Computed values

Ga5Ir4Ni (P4/mmm) was studied in r2SCAN (remark: metallic, and in good metals electrons carry most of the heat), where its K/μ equals 4.47, its P-wave velocity V_P equals 4.53 km/s, its transverse wave speed c_T equals 1.88 km/s, its average speed of sound equals 2.13 km/s, its Θ_D equals 266 K and its lower limit of lattice thermal conductivity equals 0.81 W/m-K.
Sc4Ge2O (I4/mmm) was studied in r2SCAN (remark: metallic, and in good metals electrons carry most of the heat), where its K/μ equals 1.69, its P-wave velocity V_P equals 6.43 km/s, its transverse wave speed c_T equals 3.70 km/s, its average speed of sound equals 4.11 km/s, its Θ_D equals 466 K and its lower limit of lattice thermal conductivity equals 1.1 W/m-K.
Zn2Rh3W (P4/mmm) was studied in r2SCAN (remark: metallic, and in good metals electrons carry most of the heat), where its K/μ equals 2.24, its P-wave velocity V_P equals 5.37 km/s, its transverse wave speed c_T equals 2.84 km/s, its average speed of sound equals 3.18 km/s, its Θ_D equals 395 K and its lower limit of lattice thermal conductivity equals 1.1 W/m-K.
anticotunnite Na2S was studied in r2SCAN, where its K/μ equals 2.15, its P-wave velocity V_P equals 4.96 km/s, its transverse wave speed c_T equals 2.66 km/s, its average speed of sound equals 2.97 km/s, its Θ_D equals 319 K and its lower limit of lattice thermal conductivity equals 0.75 W/m-K.
PdRh2Hf3 (P4/mmm) was studied in r2SCAN (remark: metallic, and in good metals electrons carry most of the heat), where its K/μ equals 7.23, its P-wave velocity V_P equals 3.99 km/s, its transverse wave speed c_T equals 1.36 km/s, its average speed of sound equals 1.55 km/s, its Θ_D equals 177 K and its lower limit of lattice thermal conductivity equals 0.55 W/m-K.
InPtGe (R-3m) was studied in r2SCAN (remark: metallic, and in good metals electrons carry most of the heat), where its K/μ equals 4.61, its P-wave velocity V_P equals 3.72 km/s, its transverse wave speed c_T equals 1.53 km/s, its average speed of sound equals 1.73 km/s, its Θ_D equals 190 K and its lower limit of lattice thermal conductivity equals 0.51 W/m-K.
Within r²SCAN+rVV10, NiNTe (P2_1/c) (remark: metallic, and in good metals electrons carry most of the heat) is found to have a K/μ of 1.49, a P-wave velocity V_P of 2.45 km/s, a transverse wave speed c_T of 1.46 km/s, an average speed of sound of 1.62 km/s, a Θ_D of 172 K and a lower limit of lattice thermal conductivity of 0.38 W/m-K.
RhMgAs (P-62m) was studied in r2SCAN (remark: metallic, and in good metals electrons carry most of the heat), where its K/μ equals 3.17, its P-wave velocity V_P equals 5.18 km/s, its transverse wave speed c_T equals 2.44 km/s, its average speed of sound equals 2.74 km/s, its Θ_D equals 324 K and its lower limit of lattice thermal conductivity equals 0.88 W/m-K.
IrY6O12 (R-3) was studied in r2SCAN, where its K/μ equals 2.17, its P-wave velocity V_P equals 6.49 km/s, its transverse wave speed c_T equals 3.47 km/s, its average speed of sound equals 3.88 km/s, its Θ_D equals 485 K and its lower limit of lattice thermal conductivity equals 1.3 W/m-K.
Within r2SCAN, ZnRh5Mn2B2 (P4/mbm) (remark: metallic, and in good metals electrons carry most of the heat) is found to have a K/μ of 2.08, a P-wave velocity V_P of 5.98 km/s, a transverse wave speed c_T of 3.24 km/s, an average speed of sound of 3.61 km/s, a Θ_D of 464 K and a lower limit of lattice thermal conductivity of 1.3 W/m-K.
Ag2Te (P2_12_12_1) was studied in r2SCAN, where its K/μ equals 3.01, its P-wave velocity V_P equals 2.98 km/s, its transverse wave speed c_T equals 1.43 km/s, its average speed of sound equals 1.61 km/s, its Θ_D equals 168 K and its lower limit of lattice thermal conductivity equals 0.40 W/m-K. In the lab, Ag2Te (P21/c) shows a mean speed of sound of 1.36 km/s (polycrystal, 98% dense, average of measured longitudinal and transverse speeds). In the lab, Ag2Te (α, monoclinic, P21/c) shows a Debye temperature of 150 K (80 K).
ordered Rb0.5Na0.5ZnP (P-3m1) was studied in r2SCAN, where its K/μ equals 1.41, its P-wave velocity V_P equals 4.77 km/s, its transverse wave speed c_T equals 2.88 km/s, its average speed of sound equals 3.18 km/s, its Θ_D equals 334 K and its lower limit of lattice thermal conductivity equals 0.73 W/m-K.
Within r2SCAN, Ga2InZn (P4/mmm) (remark: metallic, and in good metals electrons carry most of the heat) is found to have a K/μ of 10.2, a P-wave velocity V_P of 2.97 km/s, a transverse wave speed c_T of 0.88 km/s, an average speed of sound of 1.00 km/s, a Θ_D of 111 K and a lower limit of lattice thermal conductivity of 0.37 W/m-K.
AlMnLa3Se7 (P6_3) was studied in r²SCAN+rVV10, where its K/μ equals 2.10, its P-wave velocity V_P equals 3.95 km/s, its transverse wave speed c_T equals 2.13 km/s, its average speed of sound equals 2.38 km/s, its Θ_D equals 240 K and its lower limit of lattice thermal conductivity equals 0.53 W/m-K.
Within r2SCAN, Zn2Ni9Sb (P4/mmm) (remark: metallic, and in good metals electrons carry most of the heat) is found to have a K/μ of 2.35, a P-wave velocity V_P of 5.64 km/s, a transverse wave speed c_T of 2.94 km/s, an average speed of sound of 3.29 km/s, a Θ_D of 433 K and a lower limit of lattice thermal conductivity of 1.3 W/m-K.
Within r²SCAN+rVV10, C4H8Cl2NpO3 (C2/c) is found to have a K/μ of 1.97, a P-wave velocity V_P of 2.93 km/s, a transverse wave speed c_T of 1.61 km/s, an average speed of sound of 1.80 km/s, a Θ_D of 235 K and a lower limit of lattice thermal conductivity of 0.66 W/m-K.
Within r2SCAN, GaHfSbO6 (P42nm) is found to have a K/μ of 2.01, a P-wave velocity V_P of 6.90 km/s, a transverse wave speed c_T of 3.77 km/s, an average speed of sound of 4.20 km/s, a Θ_D of 556 K and a lower limit of lattice thermal conductivity of 1.6 W/m-K.
Within r2SCAN, Sc8As3PS4 (R-3m) (remark: metallic, and in good metals electrons carry most of the heat) is found to have a K/μ of 1.45, a P-wave velocity V_P of 6.77 km/s, a transverse wave speed c_T of 4.06 km/s, an average speed of sound of 4.49 km/s, a Θ_D of 501 K and a lower limit of lattice thermal conductivity of 1.2 W/m-K.
Au4PtSc5 (P4/mmm) was studied in r2SCAN (remark: metallic, and in good metals electrons carry most of the heat), where its K/μ equals 2.90, its P-wave velocity V_P equals 4.12 km/s, its transverse wave speed c_T equals 2.00 km/s, its average speed of sound equals 2.25 km/s, its Θ_D equals 251 K and its lower limit of lattice thermal conductivity equals 0.63 W/m-K.
Within r2SCAN, kappa-CoW4Hf9 (remark: metallic, and in good metals electrons carry most of the heat) is found to have a K/μ of 2.53, a P-wave velocity V_P of 4.02 km/s, a transverse wave speed c_T of 2.04 km/s, an average speed of sound of 2.29 km/s, a Θ_D of 253 K and a lower limit of lattice thermal conductivity of 0.62 W/m-K.
Within r2SCAN, K4CdV5O15Cl (P4) is found to have a K/μ of 1.96, a P-wave velocity V_P of 4.63 km/s, a transverse wave speed c_T of 2.55 km/s, an average speed of sound of 2.85 km/s, a Θ_D of 330 K and a lower limit of lattice thermal conductivity of 0.82 W/m-K.
Within r2SCAN, Mg4P6N12Te (I-43m) is found to have a K/μ of 2.05, a P-wave velocity V_P of 8.85 km/s, a transverse wave speed c_T of 4.81 km/s, an average speed of sound of 5.36 km/s, a Θ_D of 680 K and a lower limit of lattice thermal conductivity of 1.9 W/m-K.
Within r2SCAN, La4Pt3Sn (Pmm2) (remark: metallic, and in good metals electrons carry most of the heat) is found to have a K/μ of 3.65, a P-wave velocity V_P of 3.33 km/s, a transverse wave speed c_T of 1.49 km/s, an average speed of sound of 1.68 km/s, a Θ_D of 167 K and a lower limit of lattice thermal conductivity of 0.39 W/m-K.
Ni(NO3)2·2H2O (P21/c) was studied in r²SCAN+U+rVV10, where its K/μ equals 1.55, its P-wave velocity V_P equals 4.80 km/s, its transverse wave speed c_T equals 2.83 km/s, its average speed of sound equals 3.13 km/s, its Θ_D equals 448 K and its lower limit of lattice thermal conductivity equals 1.3 W/m-K.
CrZn2N3 (Cmc2_1) was studied in r2SCAN, where its K/μ equals 2.56, its P-wave velocity V_P equals 6.89 km/s, its transverse wave speed c_T equals 3.49 km/s, its average speed of sound equals 3.91 km/s, its Θ_D equals 519 K and its lower limit of lattice thermal conductivity equals 1.5 W/m-K.
Mn8NbTi3 (P3m1) was studied in r2SCAN (remark: metallic, and in good metals electrons carry most of the heat), where its K/μ equals 0.90, its P-wave velocity V_P equals 5.80 km/s, its transverse wave speed c_T equals 3.88 km/s, its average speed of sound equals 4.24 km/s, its Θ_D equals 520 K and its lower limit of lattice thermal conductivity equals 1.3 W/m-K.
Within r2SCAN, LaAsO3 (P2_1/c) is found to have a K/μ of 2.01, a P-wave velocity V_P of 4.86 km/s, a transverse wave speed c_T of 2.66 km/s, an average speed of sound of 2.96 km/s, a Θ_D of 357 K and a lower limit of lattice thermal conductivity of 0.92 W/m-K.
Within r2SCAN, SrMg2AuSi (I4mm) (remark: metallic, and in good metals electrons carry most of the heat) is found to have a K/μ of 1.73, a P-wave velocity V_P of 4.47 km/s, a transverse wave speed c_T of 2.55 km/s, an average speed of sound of 2.84 km/s, a Θ_D of 297 K and a lower limit of lattice thermal conductivity of 0.66 W/m-K.
Sc2IrGe (P21/m) was studied in r2SCAN (remark: metallic, and in good metals electrons carry most of the heat), where its K/μ equals 2.63, its P-wave velocity V_P equals 4.61 km/s, its transverse wave speed c_T equals 2.31 km/s, its average speed of sound equals 2.59 km/s, its Θ_D equals 293 K and its lower limit of lattice thermal conductivity equals 0.74 W/m-K.
Within r2SCAN, Al4Pt4La3 (Immm) (remark: metallic, and in good metals electrons carry most of the heat) is found to have a K/μ of 3.01, a P-wave velocity V_P of 4.08 km/s, a transverse wave speed c_T of 1.96 km/s, an average speed of sound of 2.20 km/s, a Θ_D of 240 K and a lower limit of lattice thermal conductivity of 0.59 W/m-K.
Ir2MgCa2 (Immm) was studied in r2SCAN (remark: metallic, and in good metals electrons carry most of the heat), where its K/μ equals 2.43, its P-wave velocity V_P equals 4.06 km/s, its transverse wave speed c_T equals 2.09 km/s, its average speed of sound equals 2.34 km/s, its Θ_D equals 251 K and its lower limit of lattice thermal conductivity equals 0.59 W/m-K.
layered MnLi2O3 (C2/m) was studied in r²SCAN+U, where its K/μ equals 1.39, its P-wave velocity V_P equals 7.96 km/s, its transverse wave speed c_T equals 4.82 km/s, its average speed of sound equals 5.33 km/s, its Θ_D equals 786 K and its lower limit of lattice thermal conductivity equals 2.4 W/m-K.